DFT-PBE run on cubic zinc monosulfide (ZnS) finished: directionally averaged linear coefficient of thermal expansion (CTE) at room temperature = 7.591 ppm/°C, Gruneisen gamma at room temperature = 0.864, C_p(300 K) = 45.60 J/(mol K), S_298.15 = 60.18 J/(mol K); vs experimental value: linear thermal expansion coefficient 7 10⁻⁶/K (zincblende), Grüneisen parameter -0.14 (zincblende, low-temperature limit, from thermal expansion), heat capacity 46.02 J/(mol K) (sphalerite, 298 K), standard entropy 57.7 J/(mol K) (cubic, 298 K)
PET-OMAD-S (machine-learned potential) run on La4P3Se (Pm-3m) finished: directionally averaged linear coefficient of thermal expansion (CTE) at room temperature = 18.70 ppm/°C, Gruneisen gamma at room temperature = 2.422, C_p(300 K) = 199.52 J/(mol K), S_298.15 = 304.08 J/(mol K)
PET-OMAD, anharmonic (SCPH), at 300 K (on a structure that the potential relaxed and DFT didn't) run on potassium hexafluorobismuthate(V) (KBiF6) (R-3), temperature: 300 finished: mean atomic volume at room temperature by SCPH with a machine-learned force field (MLFF) = 17.65 Å³ per atom, vibrational entropy at room temperature from SCPH with a machine-learning potential = 269.6 J/(mol K); vs experimental value: KBiF6 (P-4c2): volume 17.33 Å³/atom (diffraction)
DFT-PBEsol run on half-Heusler LiMgP (F-43m) finished: lowest zone-centre optic mode frequency (negative when imaginary) = 307.2 cm^-1, directionally averaged linear coefficient of thermal expansion (CTE) at room temperature = 14.17 ppm/°C, Gruneisen gamma at room temperature = 1.190, C_p(300 K) = 65.37 J/(mol K), S_298.15 = 64.74 J/(mol K)
self-consistent phonons (a learned potential corrected by PBEsol, on DFT's structure as the potential relaxed it when warm) run on NaAg2SbCl6 (R-3), temperature: 300 finished: vibrational Helmholtz free energy F_vib at room temperature from SCPH calculations with a PBEsol-corrected interatomic potential = -59.4 meV per atom, SCPH phonon entropy at room temperature using a machine-learned potential corrected to PBEsol = 442 J/(mol K)
DFT-PBEsol run on hcp Sc (P63/mmc) finished: lowest zone-centre optic mode frequency (negative when imaginary) = 135.9 cm^-1, directionally averaged linear coefficient of thermal expansion (CTE) at room temperature = 8.789 ppm/°C, Gruneisen gamma at room temperature = 0.864, C_p(300 K) = 25.10 J/(mol K), S_298.15 = 34.01 J/(mol K); vs experimental value: linear thermal expansion coefficient 10 10⁻⁶/K, Grüneisen parameter 1.16 (hcp (α), 298 K), heat capacity 25.6 J/(mol K) (298 K), standard entropy 34.6 J/(mol K) (298.15 K, evaluated compilation)
a learned potential, harmonic, at constant volume, on a structure that the potential relaxed and DFT didn't run on KNaSO4 (Cmcm) finished: constant-volume heat capacity C_V at 298 K (MLIP, harmonic approximation) = 123.2 J/(mol K)
PBEsol, harmonic, at constant volume run on Ba2CuScO4 (P4/mmm) finished: harmonic C_v(298 K) from PBEsol = 169.6 J/(mol K)
PET-OMAD-S (machine-learned potential) run on Li3In2 (R-3m) finished: lowest zone-centre optic mode frequency (negative when imaginary) = 99.27 cm^-1, directionally averaged linear coefficient of thermal expansion (CTE) at room temperature = 28.94 ppm/°C, basal-plane linear expansion coefficient α_⊥ at room temperature = 29.36 ppm/°C, linear expansion coefficient α_∥c at room temperature = 28.10 ppm/°C, Gruneisen gamma at room temperature = 1.391, C_p(300 K) = 117.45 J/(mol K)
PBEsol, quasi-harmonic to first order, at constant pressure, with the electrons' part, if any run on Li2AgBr2Cl (P-3m1) finished: heat capacity at constant pressure at 300 K by PBEsol = 157.8 J/(mol K)
DFT-PBEsol run on molybdenum monophosphide (MoP) (I4_1md) finished: lowest zone-centre optic mode frequency (negative when imaginary) = 151.8 cm^-1, directionally averaged linear coefficient of thermal expansion (CTE) at room temperature = 5.370 ppm/°C, Gruneisen gamma at room temperature = 1.513, C_p(300 K) = 43.56 J/(mol K), S_298.15 = 43.68 J/(mol K)
DFT-PBEsol run on In2PSb (R3m) finished: lowest zone-centre optic mode frequency (negative when imaginary) = 39.42 cm^-1, directionally averaged linear coefficient of thermal expansion (CTE) at room temperature = 5.600 ppm/°C, Gruneisen gamma at room temperature = 0.658, C_p(300 K) = 94.68 J/(mol K), S_298.15 = 154.48 J/(mol K)
PET-MAD, harmonic, on a structure that the potential relaxed and DFT didn't run on K2MgSiS4 (I-42m) finished: MLIP ratio of the top to the bottom of the first phonon gap (1 if gapless) = 1.13, MLIP zero-point energy E_ZPE = 41.4 meV per atom, vibrational entropy at 298 K from a machine-learning potential = 239.2 J/(mol K)
r2SCAN, harmonic, at constant volume run on perovskite CaNiH3 finished: isochoric heat capacity at 298 K from r2SCAN harmonic lattice dynamics = 63.5 J/(mol K)
PET-OMAD-S (machine-learned potential) run on HfTiC2 (P4/mmm) finished: directionally averaged linear coefficient of thermal expansion (CTE) at room temperature = 6.796 ppm/°C, Gruneisen gamma at room temperature = 1.833, C_p(300 K) = 75.20 J/(mol K), S_298.15 = 69.56 J/(mol K)
a learned potential, harmonic, on a structure that the potential relaxed and DFT didn't run on NaF2 (P-1) finished: MLIP ratio of the top to the bottom of the first phonon gap (1 if gapless) = 2.25, MLIP zero-point energy E_ZPE = 42.4 meV per atom, vibrational entropy at 298 K from a machine-learning potential = 94.8 J/(mol K)
PET-OMAD-S (machine-learned potential) run on rock salt titanium(IV) carbide (TiC), at 3 GPa finished: directionally averaged linear coefficient of thermal expansion (CTE) at room temperature = 3.221 ppm/°C, Gruneisen gamma at room temperature = 0.960, C_p(300 K) = 34.66 J/(mol K), S_298.15 = 25.84 J/(mol K); vs experimental value: TiC (B1, Fm-3m) at ambient pressure: heat capacity 7.987 cal/(mol K); TiC (Fm-3m) at ambient pressure: standard entropy 24.23 J/(mol K) (298 K); TiC (fcc, Fm-3m) at ambient pressure: linear thermal expansion coefficient 7.4 10⁻⁶/K
PET-OMAD-S (machine-learned potential) run on CdHgS2 (R3m) finished: lowest zone-centre optic mode frequency (negative when imaginary) = 29.83 cm^-1, directionally averaged linear coefficient of thermal expansion (CTE) at room temperature = 3.902 ppm/°C, Gruneisen gamma at room temperature = 0.450, C_p(300 K) = 93.52 J/(mol K), S_298.15 = 160.80 J/(mol K)
DFT-PBEsol run on wolframite-type scandium orthotantalate (ScTaO4) finished: lowest zone-centre optic mode frequency (negative when imaginary) = 113.9 cm^-1, directionally averaged linear coefficient of thermal expansion (CTE) at room temperature = 3.706 ppm/°C, Gruneisen gamma at room temperature = 0.755, C_p(300 K) = 113.04 J/(mol K), S_298.15 = 107.82 J/(mol K)
DFT-PBEsol run on SrPbF4 (P4/mmm) finished: directionally averaged linear coefficient of thermal expansion (CTE) at room temperature = 20.57 ppm/°C, Gruneisen gamma at room temperature = 2.003, C_p(300 K) = 143.94 J/(mol K), S_298.15 = 190.44 J/(mol K)
PET-OMAD-S (machine-learned potential) run on NbAs (I41md), at 10 GPa finished: lowest zone-centre optic mode frequency (negative when imaginary) = 150.8 cm^-1, directionally averaged linear coefficient of thermal expansion (CTE) at room temperature = 6.674 ppm/°C, Gruneisen gamma at room temperature = 1.724, C_p(300 K) = 45.72 J/(mol K), S_298.15 = 52.92 J/(mol K); vs experimental value: NbAs (Weyl semimetal phase, I41md) at ambient pressure: heat capacity 46.08 J/(mol K) (single crystal, 300 K, thermal relaxation calorimetry)
a learned potential, harmonic, at constant volume, on a structure that the potential relaxed and DFT didn't run on LiTa3Au2H4 (P4/mmm), element: H finished: constant-volume heat capacity C_V at 298 K (MLIP, harmonic approximation) = 148 J/(mol K)
PBEsol, harmonic, at constant volume run on Sc5Ga13 (Cmmm) finished: harmonic C_v(298 K) from PBEsol = 425 J/(mol K)
DFT-PBEsol run on magnesite (magnesium carbonate) (MgCO3) finished: lowest zone-centre optic mode frequency (negative when imaginary) = 213.5 cm^-1, directionally averaged linear coefficient of thermal expansion (CTE) at room temperature = 10.88 ppm/°C, Gruneisen gamma at room temperature = 1.322, C_p(300 K) = 76.50 J/(mol K), S_298.15 = 65.45 J/(mol K); vs experimental value: linear thermal expansion coefficient 11 10⁻⁶/K (calcite, single value for anisotropic crystal), Grüneisen parameter 1.35 (single crystal, 298 K, thermodynamic, with Hill average bulk modulus), heat capacity 75.5 J/(mol K) (298.15 K, evaluated table of thermochemical data), standard entropy 65.7 J/(mol K) (298 K)
PET-OMAD-S (machine-learned potential) run on rock-salt NaBr (Fm-3m) finished: directionally averaged linear coefficient of thermal expansion (CTE) at room temperature = 40.63 ppm/°C, Gruneisen gamma at room temperature = 1.656, C_p(300 K) = 51.54 J/(mol K), S_298.15 = 86.72 J/(mol K); vs experimental value: linear thermal expansion coefficient 41.8 10⁻⁶/K (300 K), Grüneisen parameter 1.72, heat capacity 51.4 J/(mol K) (298.15 K, evaluated compilation), standard entropy 87 J/(mol K) (cubic, 298 K)
PBEsol, harmonic run on Li7B2 (P-6m2) finished: PBEsol first phonon gap edge ratio (upper/lower, 1 if gapless) = 1.02, PBEsol zero-point energy = 62.4 meV per atom, vibrational entropy at 298 K (PBEsol) = 177.3 J/(mol K)
PBEsol, harmonic, at constant volume run on TaNbSn (Cmcm), element: Sn finished: harmonic C_v(298 K) from PBEsol = 71.4 J/(mol K)
PBEsol, harmonic, at constant volume run on RbSm2CuS4 (Cmcm) finished: harmonic C_v(298 K) from PBEsol = 186.4 J/(mol K)
DFT-PBEsol run on copper (Cu) (Fm-3m) finished: Gruneisen gamma at room temperature = 2.049, C_p(300 K) = 24.17 J/(mol K), S_298.15 = 30.97 J/(mol K); vs experimental value: Grüneisen parameter 1.98 (293 K, lattice part), heat capacity 24.44 J/(mol K) (fcc, 298 K), standard entropy 33.15 J/(mol K) (298.15 K)
PET-OMAD-S (machine-learned potential) run on L12 AuCu3 (Pm-3m) finished: directionally averaged linear coefficient of thermal expansion (CTE) at room temperature = 17.33 ppm/°C, Gruneisen gamma at room temperature = 2.534, C_p(300 K) = 99.20 J/(mol K), S_298.15 = 145.36 J/(mol K); vs experimental value: linear thermal expansion coefficient 15.9 10⁻⁶/K (Cu3Au I, ordered, 293 K), heat capacity 24.5 J/(mol K) for Cu0.75Au0.25 (298.15 K, isothermal calorimetry), standard entropy 37.15 J/(mol K) for Cu0.75Au0.25 (S(298.15 K) - S(0) from isothermal calorimetry)
self-consistent phonons (a learned potential corrected by PBEsol, on DFT's structure as the potential relaxed it when warm) run on C14 Laves phase ScTc2 (P6_3/mmc), temperature: 300 finished: SCPH phonon entropy at room temperature using a machine-learned potential corrected to PBEsol = 94.2 J/(mol K), temperature above which SCPH gives no imaginary phonon modes (PBEsol-corrected potential) = 0.0 K
r2SCAN, harmonic run on ScRhH3 (Cmcm) finished: band-edge frequency ratio f_upper/f_lower of the first phononic bandgap calculated with r2SCAN (1 if no gap exists) = 2.47, DFT-r2SCAN zero point energy = 132.0 meV per atom, r2SCAN phonon entropy S_ph(298 K) = 68.5 J/(mol K)